Computed values

formula, space group, case, theory, remark, highest zone-center phonon [cm-1], experiment
monoclinic hafnium(IV) oxide, P2_1/c, at 6 GPa, PBEsol, without LO-TO splitting, 779, HfO2 (P21/c) at ambient pressure: highest zone-centre phonon = 773 cm⁻¹ (Raman scattering)
CuRuF6, P-1, -, PBEsol+U, without LO-TO splitting, 627, -